Calculated properties

* NaBiTi2O6 (sodium bismuth titanium oxide) in P4mm: r²SCAN (remark: doubtful) unit-cell parameter c 4.404 Å
* NaH6PO6 in P212121, at 2.5 GPa: r²SCAN (remark: doubtful: two programs disagree under PBEsol) unit-cell parameter c 11.25 Å [observed: NaH6PO6 (P212121): a = 6.606, b = 7.275, c = 11.384 Å (diffraction, on the paper's own axes)]
* RbErS2 (rubidium erbium sulfide) in R-3m, ε_[1-100] = +1%, uniaxial: GGA-PBEsol unit-cell parameter c 22.54 Å, density ρ 5.004 g/cm³, nearest-neighbor distance averaged over all atoms 2.866 Å, shortest bond length from Rb to its first coordination sphere 3.281 Å, maximum first-shell Rb–neighbour separation r_max 3.286 Å, average transverse strain -0.383 % [observed: unstrained RbErS2 (R-3m): a = 4.026, c = 22.802 Å]
* Hg2Mg5S4Se3 in R3m, under biaxial strain of +4.5% in the (11-20) plane: HSE unit-cell parameter c 74.00 Å, density ρ 3.994 g/cm³, nearest-neighbor distance averaged over all atoms 2.556 Å, shortest bond length from S to its first coordination sphere 2.511 Å, maximum first-shell S–neighbour separation r_max 2.624 Å, strain component in the direction normal to (11-20) -3.854 %
* C4H11NO2Te in Pmn2_1: r2SCAN+D3(BJ) (remark: doubtful) unit-cell parameter c 6.114 Å
* Ba2AuIn3 in Cm, at 8 GPa: r²SCAN (remark: doubtful: two programs disagree under PBEsol) unit-cell parameter c 8.253 Å